{"formula": "Sc3Mg4Au4", "sg": "Immm", "xc": "r2SCAN", "shear elastic modulus [GPa]": 30.6, "elastic modulus [GPa]": 81.7, "transverse contraction ratio": 0.33, "mass density [g/cm^3]": 7.60, "bulk modulus [GPa]": 81.8, "Ranganathan–Ostoja-Starzewski anisotropy index": 0.17}
{"formula": "PtIn", "sg": "C2/m", "xc": "r2SCAN", "shear elastic modulus [GPa]": 48.5, "elastic modulus [GPa]": 131, "transverse contraction ratio": 0.35, "mass density [g/cm^3]": 13.7, "bulk modulus [GPa]": 145, "Ranganathan–Ostoja-Starzewski anisotropy index": 0.15}
{"formula": "BaCaCuGa", "sg": "R3m, rhombohedral", "xc": "r2SCAN+rVV10", "shear elastic modulus [GPa]": 9.0, "elastic modulus [GPa]": 23.5, "transverse contraction ratio": 0.31, "mass density [g/cm^3]": 4.03, "bulk modulus [GPa]": 18.5, "Ranganathan–Ostoja-Starzewski anisotropy index": 2.5}
{"formula": "U2O3", "sg": "P-3m1, trigonal", "xc": "r2SCAN+U", "shear elastic modulus [GPa]": 60, "elastic modulus [GPa]": 155}
{"formula": "CuMg2GaSe4", "sg": "I-42m, tetragonal", "xc": "r2SCAN", "shear elastic modulus [GPa]": 22.1, "elastic modulus [GPa]": 58.8, "transverse contraction ratio": 0.33, "mass density [g/cm^3]": 4.30, "bulk modulus [GPa]": 57.6, "Ranganathan–Ostoja-Starzewski anisotropy index": 0.85}
{"formula": "Nb2CAs MAX phase", "sg": "P63/mmc", "measured": "density 8.025 g/cm³ (theoretical density from lattice parameters), bulk modulus 224 GPa (295 K, synchrotron X-ray diffraction in a diamond anvil cell to 41 GPa)", "xc": "r2SCAN", "shear elastic modulus [GPa]": 130, "elastic modulus [GPa]": 325, "transverse contraction ratio": 0.25, "mass density [g/cm^3]": 7.88, "bulk modulus [GPa]": 215, "Ranganathan–Ostoja-Starzewski anisotropy index": 0.29}
{"formula": "Ti2Se", "sg": "P4/nmm, tetragonal", "xc": "r2SCAN", "shear elastic modulus [GPa]": 34, "elastic modulus [GPa]": 81}
{"formula": "MoRu4Ga3", "sg": "Im-3m, cubic", "xc": "r2SCAN", "shear elastic modulus [GPa]": 92, "elastic modulus [GPa]": 245}